First-principles data

CsBr (P63/mmc), starting from the P63/mmc structure; PBEsol; lowest optical phonon at the zone centre (negative if imaginary) 47.39 cm⁻¹; mean linear thermal expansion coefficient at 300 K 39.76 10⁻⁶/K; thermal expansion coefficient across the c axis at 300 K 38.73 10⁻⁶/K; thermal expansion coefficient along the c axis at 300 K 41.81 10⁻⁶/K; mean Grüneisen parameter at 300 K 1.638; heat capacity at constant pressure at 300 K 52.42 J/(mol K); vs observed: CsBr (CsCl structure, Pm-3m): linear thermal expansion coefficient 46.5 10⁻⁶/K (283 K, dilatometer); CsBr (Pm-3m): linear thermal expansion coefficient 47.4 10⁻⁶/K (295 K), linear thermal expansion coefficient 47 10⁻⁶/K (300 K), heat capacity 51.8 J/(mol K) (298 K); CsBr (phase not stated): Grüneisen parameter 1.93 (at normal volume (V/V0 = 1))
BaMg4Ge3 (P4/mmm); PET-OMAD-S (machine-learned potential); lowest optical phonon at the zone centre (negative if imaginary) 70.81 cm⁻¹; mean linear thermal expansion coefficient at 300 K 19.61 10⁻⁶/K; mean Grüneisen parameter at 300 K 1.607; heat capacity at constant pressure at 300 K 193.76 J/(mol K); entropy at 298.15 K 276.72 J/(mol K)
HfRhPdCu (Pmmm); PBEsol; lowest optical phonon at the zone centre (negative if imaginary) 124.3 cm⁻¹; mean linear thermal expansion coefficient at 300 K 9.207 10⁻⁶/K; mean Grüneisen parameter at 300 K 2.052; heat capacity at constant pressure at 300 K 97.16 J/(mol K); entropy at 298.15 K 137.04 J/(mol K)
Ag2Se (Pnma); r²SCAN; lowest optical phonon at the zone centre (negative if imaginary) 29.81 cm⁻¹; mean linear thermal expansion coefficient at 300 K 25.62 10⁻⁶/K; mean Grüneisen parameter at 300 K 2.440; heat capacity at constant pressure at 300 K 77.55 J/(mol K); entropy at 298.15 K 146.37 J/(mol K); vs observed: Ag2Se (P212121): heat capacity 81.76 J/(mol K) (298 K), standard entropy 150.71 J/(mol K) (298 K); Ag2Se (α, orthorhombic, P212121): linear thermal expansion coefficient 35.4 10⁻⁶/K (298 K)
HfZr3N (Pm-3m); PET-OMAD-S (machine-learned potential); lowest optical phonon at the zone centre (negative if imaginary) 129.3 cm⁻¹; mean linear thermal expansion coefficient at 300 K 6.894 10⁻⁶/K; mean Grüneisen parameter at 300 K 1.348; heat capacity at constant pressure at 300 K 112.75 J/(mol K); entropy at 298.15 K 159.85 J/(mol K)
RuAl2 (Fddd), under an applied pressure of 2 GPa; PBEsol; lowest optical phonon at the zone centre (negative if imaginary) 136.2 cm⁻¹; mean linear thermal expansion coefficient at 300 K 7.621 10⁻⁶/K; mean Grüneisen parameter at 300 K 1.648; heat capacity at constant pressure at 300 K 64.65 J/(mol K); entropy at 298.15 K 64.20 J/(mol K); vs observed: RuAl2 (orthorhombic TiSi2 type, Fddd) at ambient pressure: heat capacity 62.01 J/(mol K) (ceramic, 300 K, laser flash)
AgBiTe2 (R-3m); PET-OMAD-S (machine-learned potential); lowest optical phonon at the zone centre (negative if imaginary) 65.16 cm⁻¹; mean linear thermal expansion coefficient at 300 K 23.92 10⁻⁶/K; mean Grüneisen parameter at 300 K 2.476; heat capacity at constant pressure at 300 K 103.80 J/(mol K); entropy at 298.15 K 209.00 J/(mol K); vs observed: AgBiTe2 (phase not stated): linear thermal expansion coefficient 20 10⁻⁶/K (above 120 C, intermediate phase)
M'-type LuTaO4; PET-OMAD-S (machine-learned potential); lowest optical phonon at the zone centre (negative if imaginary) 66.75 cm⁻¹; mean linear thermal expansion coefficient at 300 K 6.772 10⁻⁶/K; mean Grüneisen parameter at 300 K 0.875; heat capacity at constant pressure at 300 K 119.34 J/(mol K); entropy at 298.15 K 136.38 J/(mol K)
CuIn2 (Fm-3m); PET-OMAD-S (machine-learned potential); lowest optical phonon at the zone centre (negative if imaginary) 122.3 cm⁻¹; mean linear thermal expansion coefficient at 300 K 24.15 10⁻⁶/K; mean Grüneisen parameter at 300 K 2.437; heat capacity at constant pressure at 300 K 76.65 J/(mol K); entropy at 298.15 K 127.47 J/(mol K)
KTaO3 (Pm-3m); PBEsol; lowest optical phonon at the zone centre (negative if imaginary) 86.99 cm⁻¹; mean linear thermal expansion coefficient at 300 K 6.350 10⁻⁶/K; mean Grüneisen parameter at 300 K 1.478; heat capacity at constant pressure at 300 K 101.80 J/(mol K); entropy at 298.15 K 109.65 J/(mol K); vs observed: linear thermal expansion coefficient 6.8 10⁻⁶/K (single crystal), Grüneisen parameter 1.4 (cubic perovskite, 298 K), heat capacity 100 J/(mol K) (powder, 303.15 K, differential scanning calorimetry)
VP2 (C2/m); r²SCAN; lowest optical phonon at the zone centre (negative if imaginary) 224.6 cm⁻¹; mean linear thermal expansion coefficient at 300 K 6.889 10⁻⁶/K; mean Grüneisen parameter at 300 K 1.293; heat capacity at constant pressure at 300 K 63.06 J/(mol K); entropy at 298.15 K 55.95 J/(mol K)
Sc2Se3 (P21/m); PBEsol; lowest optical phonon at the zone centre (negative if imaginary) 64.20 cm⁻¹; mean linear thermal expansion coefficient at 300 K 12.40 10⁻⁶/K; mean Grüneisen parameter at 300 K 0.932; heat capacity at constant pressure at 300 K 118.80 J/(mol K); entropy at 298.15 K 172.70 J/(mol K)
HgCd2S2Se (I-4m2); r²SCAN; lowest optical phonon at the zone centre (negative if imaginary) 30.42 cm⁻¹; mean linear thermal expansion coefficient at 300 K 3.990 10⁻⁶/K; mean Grüneisen parameter at 300 K 0.467; heat capacity at constant pressure at 300 K 141.84 J/(mol K); entropy at 298.15 K 248.28 J/(mol K)
Y2PdAg (Fm-3m); PBEsol; lowest optical phonon at the zone centre (negative if imaginary) 58.45 cm⁻¹; mean linear thermal expansion coefficient at 300 K 14.04 10⁻⁶/K; mean Grüneisen parameter at 300 K 1.955; heat capacity at constant pressure at 300 K 102.12 J/(mol K); entropy at 298.15 K 188.16 J/(mol K)
SrAl2P2 (P63/mmc); r²SCAN; lowest optical phonon at the zone centre (negative if imaginary) 57.23 cm⁻¹; mean linear thermal expansion coefficient at 300 K 8.014 10⁻⁶/K; thermal expansion coefficient across the c axis at 300 K 7.074 10⁻⁶/K; thermal expansion coefficient along the c axis at 300 K 9.895 10⁻⁶/K; mean Grüneisen parameter at 300 K 1.041; heat capacity at constant pressure at 300 K 110.90 J/(mol K)
orthorhombic Cu2GeSe3 (Imm2); PBEsol; lowest optical phonon at the zone centre (negative if imaginary) 50.65 cm⁻¹; mean linear thermal expansion coefficient at 300 K 8.480 10⁻⁶/K; mean Grüneisen parameter at 300 K 0.970; heat capacity at constant pressure at 300 K 143.88 J/(mol K); entropy at 298.15 K 225.30 J/(mol K); vs observed: linear thermal expansion coefficient 8.4 10⁻⁶/K (300 K), heat capacity 148 J/(mol K) (300 K), standard entropy 223.4 J/(mol K) (298 K, EMF)
alpha-quartz SiO2 (P3221), at 3 GPa; PET-OMAD-S (machine-learned potential); lowest optical phonon at the zone centre (negative if imaginary) 134.6 cm⁻¹; mean linear thermal expansion coefficient at 300 K 9.623 10⁻⁶/K; thermal expansion coefficient across the c axis at 300 K 11.75 10⁻⁶/K; thermal expansion coefficient along the c axis at 300 K 5.375 10⁻⁶/K; mean Grüneisen parameter at 300 K 0.644; heat capacity at constant pressure at 300 K 45.18 J/(mol K); vs observed: SiO2 (low quartz, P3121) at ambient pressure: linear thermal expansion coefficient 14 10⁻⁶/K (along c, 273 to 833 K); SiO2 (quartz, P3121) at ambient pressure: linear thermal expansion coefficient 14 10⁻⁶/K (quartz sand), linear thermal expansion coefficient 13.71 10⁻⁶/K (single crystal, in the basal plane, 298 K), Grüneisen parameter 0.68, heat capacity 43.8 J/(mol K) (273 K)
MgYPdAg (F-43m); PBEsol; lowest optical phonon at the zone centre (negative if imaginary) 72.71 cm⁻¹; mean linear thermal expansion coefficient at 300 K 16.80 10⁻⁶/K; mean Grüneisen parameter at 300 K 2.080; heat capacity at constant pressure at 300 K 100.84 J/(mol K); entropy at 298.15 K 169.72 J/(mol K)
KCdSb (P4/nmm); PET-OMAD-S (machine-learned potential); lowest optical phonon at the zone centre (negative if imaginary) 40.62 cm⁻¹; mean linear thermal expansion coefficient at 300 K 29.32 10⁻⁶/K; thermal expansion coefficient across the c axis at 300 K 31.70 10⁻⁶/K; thermal expansion coefficient along the c axis at 300 K 24.58 10⁻⁶/K; mean Grüneisen parameter at 300 K 1.512; heat capacity at constant pressure at 300 K 76.38 J/(mol K)
MgLu2HfO6 (R-3); r²SCAN; lowest optical phonon at the zone centre (negative if imaginary) 107.2 cm⁻¹; mean linear thermal expansion coefficient at 300 K 3.145 10⁻⁶/K; mean Grüneisen parameter at 300 K 0.387; heat capacity at constant pressure at 300 K 194.7 J/(mol K); entropy at 298.15 K 202.1 J/(mol K)
NbNi (P4/mmm); r²SCAN; lowest optical phonon at the zone centre (negative if imaginary) 183.5 cm⁻¹; mean linear thermal expansion coefficient at 300 K 9.166 10⁻⁶/K; mean Grüneisen parameter at 300 K 1.963; heat capacity at constant pressure at 300 K 49.02 J/(mol K); entropy at 298.15 K 65.30 J/(mol K)
AgCuAl2Te4 (I-42m); r²SCAN; lowest optical phonon at the zone centre (negative if imaginary) 49.47 cm⁻¹; mean linear thermal expansion coefficient at 300 K 7.941 10⁻⁶/K; mean Grüneisen parameter at 300 K 0.924; heat capacity at constant pressure at 300 K 189.84 J/(mol K); entropy at 298.15 K 315.52 J/(mol K)
W3Ga (Pm-3n); PBEsol; lowest optical phonon at the zone centre (negative if imaginary) 115.0 cm⁻¹; mean linear thermal expansion coefficient at 300 K 5.929 10⁻⁶/K; mean Grüneisen parameter at 300 K 1.897; heat capacity at constant pressure at 300 K 96.28 J/(mol K); entropy at 298.15 K 131.92 J/(mol K)
BaCaTe2 (R-3m); r²SCAN; lowest optical phonon at the zone centre (negative if imaginary) 83.75 cm⁻¹; mean linear thermal expansion coefficient at 300 K 14.64 10⁻⁶/K; thermal expansion coefficient across the c axis at 300 K 14.99 10⁻⁶/K; thermal expansion coefficient along the c axis at 300 K 13.96 10⁻⁶/K; mean Grüneisen parameter at 300 K 1.442; heat capacity at constant pressure at 300 K 99.48 J/(mol K)
TaW (Cmme); PET-OMAD-S (machine-learned potential); lowest optical phonon at the zone centre (negative if imaginary) 72.02 cm⁻¹; mean linear thermal expansion coefficient at 300 K 5.577 10⁻⁶/K; mean Grüneisen parameter at 300 K 1.594; heat capacity at constant pressure at 300 K 48.36 J/(mol K); entropy at 298.15 K 73.26 J/(mol K)
CoAl4 (I4/m); PBEsol; lowest optical phonon at the zone centre (negative if imaginary) 148.2 cm⁻¹; mean linear thermal expansion coefficient at 300 K 16.03 10⁻⁶/K; mean Grüneisen parameter at 300 K 2.178; heat capacity at constant pressure at 300 K 116.05 J/(mol K); entropy at 298.15 K 129.75 J/(mol K)
ScYN2 (P-3m1); PET-OMAD-S (machine-learned potential); lowest optical phonon at the zone centre (negative if imaginary) 93.27 cm⁻¹; mean linear thermal expansion coefficient at 300 K 9.474 10⁻⁶/K; mean Grüneisen parameter at 300 K 1.941; heat capacity at constant pressure at 300 K 81.64 J/(mol K); entropy at 298.15 K 77.76 J/(mol K)
InAl4As3Bi2 (Imm2); r²SCAN; lowest optical phonon at the zone centre (negative if imaginary) 39.57 cm⁻¹; mean linear thermal expansion coefficient at 300 K 4.501 10⁻⁶/K; mean Grüneisen parameter at 300 K 0.565; heat capacity at constant pressure at 300 K 229.1 J/(mol K); entropy at 298.15 K 342.7 J/(mol K)
AuGaS2 (Cc); PBEsol; lowest optical phonon at the zone centre (negative if imaginary) 57.82 cm⁻¹; mean electronic relative permittivity 8.380; mean linear thermal expansion coefficient at 300 K 9.465 10⁻⁶/K; mean Grüneisen parameter at 300 K 0.445; heat capacity at constant pressure at 300 K 90.92 J/(mol K); entropy at 298.15 K 138.04 J/(mol K)
ScZr3O (Pm-3m); PET-OMAD-S (machine-learned potential); lowest optical phonon at the zone centre (negative if imaginary) 151.0 cm⁻¹; mean linear thermal expansion coefficient at 300 K 7.098 10⁻⁶/K; mean Grüneisen parameter at 300 K 1.225; heat capacity at constant pressure at 300 K 112.95 J/(mol K); entropy at 298.15 K 146.85 J/(mol K)
AgInTe2 (I-42d); PBEsol; lowest optical phonon at the zone centre (negative if imaginary) 30.62 cm⁻¹; mean linear thermal expansion coefficient at 300 K 5.195 10⁻⁶/K; mean Grüneisen parameter at 300 K 0.567; heat capacity at constant pressure at 300 K 97.56 J/(mol K); entropy at 298.15 K 189.48 J/(mol K); vs observed: linear thermal expansion coefficient 4.3 10⁻⁶/K (chalcopyrite, polycrystal)
AgBiSBr2 (Cmcm); r²SCAN; lowest optical phonon at the zone centre (negative if imaginary) 12.05 cm⁻¹; mean linear thermal expansion coefficient at 300 K 21.90 10⁻⁶/K; mean Grüneisen parameter at 300 K 1.596; heat capacity at constant pressure at 300 K 124.35 J/(mol K); entropy at 298.15 K 230.55 J/(mol K)